Measured properties

Sm2TeO2 (I4/mmm, 10 atoms per cell, X-ray diffraction) by measurement -> volume of the conventional unit cell 202 Å³
TlV4O10 (C2/m, 30 atoms per cell, diffraction) by measurement -> volume of the conventional unit cell 405 Å³
PdO (P42/mmc, Z = 2, diffraction) by measurement -> volume of the conventional unit cell 48 Å³
NbPd3 (I4/mmm, 8 atoms per cell, diffraction) by measurement -> volume of the conventional unit cell 120 Å³